Calculated properties

* SrZrGeO5 (space group C2/c): r2SCAN meta-GGA constant-volume heat capacity at 50 K 28.0 J/(mol K), constant-volume heat capacity at 100 K 69.6 J/(mol K), constant-volume heat capacity at 200 K 124.0 J/(mol K), constant-volume heat capacity at 298 K 152.8 J/(mol K), constant-volume heat capacity at 600 K 184.8 J/(mol K), constant-volume heat capacity at 1000 K 193.6 J/(mol K)
* AlCrRhO6 (space group P42nm): r2SCAN meta-GGA constant-volume heat capacity at 50 K 8.1 J/(mol K), constant-volume heat capacity at 100 K 41.4 J/(mol K), constant-volume heat capacity at 200 K 113.4 J/(mol K), constant-volume heat capacity at 298 K 157.5 J/(mol K), constant-volume heat capacity at 600 K 203.4 J/(mol K), constant-volume heat capacity at 1000 K 216.9 J/(mol K)
* RbMgBO3 (space group P213): r2SCAN meta-GGA constant-volume heat capacity at 50 K 22.2 J/(mol K), constant-volume heat capacity at 100 K 52.2 J/(mol K), constant-volume heat capacity at 200 K 85.8 J/(mol K), constant-volume heat capacity at 298 K 104.4 J/(mol K), constant-volume heat capacity at 600 K 130.2 J/(mol K), constant-volume heat capacity at 1000 K 141.6 J/(mol K)
* MgV4S8 (space group F-43m): r2SCAN meta-GGA constant-volume heat capacity at 50 K 39 J/(mol K), constant-volume heat capacity at 100 K 134 J/(mol K), constant-volume heat capacity at 200 K 244 J/(mol K), constant-volume heat capacity at 298 K 283 J/(mol K), constant-volume heat capacity at 600 K 313 J/(mol K), constant-volume heat capacity at 1000 K 320 J/(mol K)
* Tl2HgSnSe4 (space group I-42m): r²SCAN+rVV10 constant-volume heat capacity at 50 K 119.2 J/(mol K), constant-volume heat capacity at 100 K 164.8 J/(mol K), constant-volume heat capacity at 200 K 188.8 J/(mol K), constant-volume heat capacity at 298 K 194.4 J/(mol K), constant-volume heat capacity at 600 K 198.4 J/(mol K), constant-volume heat capacity at 1000 K 199.2 J/(mol K)
* BaIn(BF4)F2 (space group P1): r²SCAN+rVV10 constant-volume heat capacity at 50 K 65.7 J/(mol K), constant-volume heat capacity at 100 K 112.5 J/(mol K), constant-volume heat capacity at 200 K 155.7 J/(mol K), constant-volume heat capacity at 298 K 178.2 J/(mol K), constant-volume heat capacity at 600 K 207.0 J/(mol K), constant-volume heat capacity at 1000 K 216.9 J/(mol K)
* BaLaAgS3 (space group Pnma): r²SCAN+rVV10 constant-volume heat capacity at 50 K 53.4 J/(mol K), constant-volume heat capacity at 100 K 100.2 J/(mol K), constant-volume heat capacity at 200 K 132.6 J/(mol K), constant-volume heat capacity at 298 K 141.6 J/(mol K), constant-volume heat capacity at 600 K 147.6 J/(mol K), constant-volume heat capacity at 1000 K 148.8 J/(mol K)
* Mn6Ni16Si7 (space group Fm-3m): r2SCAN meta-GGA constant-volume heat capacity at 50 K 107 J/(mol K), constant-volume heat capacity at 100 K 345 J/(mol K), constant-volume heat capacity at 200 K 571 J/(mol K), constant-volume heat capacity at 298 K 644 J/(mol K), constant-volume heat capacity at 600 K 702 J/(mol K), constant-volume heat capacity at 1000 K 716 J/(mol K)
* KGdTe2 (space group R-3m): r²SCAN+rVV10 constant-volume heat capacity at 50 K 53.2 J/(mol K), constant-volume heat capacity at 100 K 83.6 J/(mol K), constant-volume heat capacity at 200 K 95.2 J/(mol K), constant-volume heat capacity at 298 K 97.6 J/(mol K), constant-volume heat capacity at 600 K 99.2 J/(mol K), constant-volume heat capacity at 1000 K 99.6 J/(mol K)
* Er2OS2 (space group P21/c): r2SCAN meta-GGA constant-volume heat capacity at 50 K 28.0 J/(mol K), constant-volume heat capacity at 100 K 62.5 J/(mol K), constant-volume heat capacity at 200 K 97.0 J/(mol K), constant-volume heat capacity at 298 K 110.0 J/(mol K), constant-volume heat capacity at 600 K 120.5 J/(mol K), constant-volume heat capacity at 1000 K 123.0 J/(mol K)
* PbZrO3 (space group P21/c): r2SCAN meta-GGA constant-volume heat capacity at 50 K 26.0 J/(mol K), constant-volume heat capacity at 100 K 52.0 J/(mol K), constant-volume heat capacity at 200 K 87.0 J/(mol K), constant-volume heat capacity at 298 K 103.0 J/(mol K), constant-volume heat capacity at 600 K 118.5 J/(mol K), constant-volume heat capacity at 1000 K 122.5 J/(mol K)
* CeSe2S (space group P21/m): r²SCAN+rVV10 constant-volume heat capacity at 50 K 37.2 J/(mol K), constant-volume heat capacity at 100 K 68.0 J/(mol K), constant-volume heat capacity at 200 K 88.8 J/(mol K), constant-volume heat capacity at 298 K 94.4 J/(mol K), constant-volume heat capacity at 600 K 98.4 J/(mol K), constant-volume heat capacity at 1000 K 99.2 J/(mol K)
* beta-Sr2SiO4: r2SCAN meta-GGA constant-volume heat capacity at 50 K 27.3 J/(mol K), constant-volume heat capacity at 100 K 67.2 J/(mol K), constant-volume heat capacity at 200 K 108.5 J/(mol K), constant-volume heat capacity at 298 K 130.9 J/(mol K), constant-volume heat capacity at 600 K 158.9 J/(mol K), constant-volume heat capacity at 1000 K 168.0 J/(mol K); vs observed: heat capacity = 134.3 J/(mol K) (298.15 K, evaluated compilation)
* Cu2CrSe4 (space group I-42m): r²SCAN+rVV10 constant-volume heat capacity at 50 K 53.9 J/(mol K), constant-volume heat capacity at 100 K 105.7 J/(mol K), constant-volume heat capacity at 200 K 148.4 J/(mol K), constant-volume heat capacity at 298 K 161.7 J/(mol K), constant-volume heat capacity at 600 K 170.8 J/(mol K), constant-volume heat capacity at 1000 K 173.6 J/(mol K)
* β-ZrNI: r²SCAN+rVV10 constant-volume heat capacity at 50 K 17.1 J/(mol K), constant-volume heat capacity at 100 K 35.7 J/(mol K), constant-volume heat capacity at 200 K 53.7 J/(mol K), constant-volume heat capacity at 298 K 62.7 J/(mol K), constant-volume heat capacity at 600 K 71.1 J/(mol K), constant-volume heat capacity at 1000 K 73.5 J/(mol K)
* Ba3GaO4F (space group I4/mcm): r2SCAN meta-GGA constant-volume heat capacity at 50 K 60.3 J/(mol K), constant-volume heat capacity at 100 K 118.8 J/(mol K), constant-volume heat capacity at 200 K 172.8 J/(mol K), constant-volume heat capacity at 298 K 195.3 J/(mol K), constant-volume heat capacity at 600 K 216.0 J/(mol K), constant-volume heat capacity at 1000 K 221.4 J/(mol K)